[HSE06] BaBiO2Br [C2/m]: computed energy band gap = 4.62 eV
[r²SCAN] ordered Sc0.5In0.5N [P4/mmm], -3% biaxial strain in the (001) plane, other dimensions held: E_strain = 37.04 meV per atom, average in-plane stress (tensile positive) = -17.30 GPa
[PBEsol, for the best-conducting or the mean polarisation] LiZnGa [P3m1], wavelength: 300, thickness: 10: lowest plasmon energy for the electric field along the most conductive direction or averaged over directions = 12.27 eV
[r2SCAN+rVV10] CaMn2N2 [P-3m1]: mass per unit volume = 4.74 g/cm^3, cohesive energy = 4.53 eV atom⁻¹
[r2SCAN, for the best-conducting or the mean polarisation] LiPdZn2 [Fm-3m]: lowest plasmon energy for the electric field along the most conductive direction or averaged over directions = 12.99 eV
[r²SCAN] Na4Al3Ge3O12Br [P-43n]: atomic volume = 16.3 Å³/atom [measured: volume 16.35 Å³/atom (diffraction)]
[HSEsol] RbPt2Se3 [R-3m]: computed energy band gap = 1.75 eV
[PBE] CeMoC2 [Pnma]: mass per unit volume = 7.98 g/cm^3, energy relative to the most stable decomposition products = 5 meV per atom, cohesive energy = 6.86 eV atom⁻¹, DOS(EF) = 0.45 per eV per atom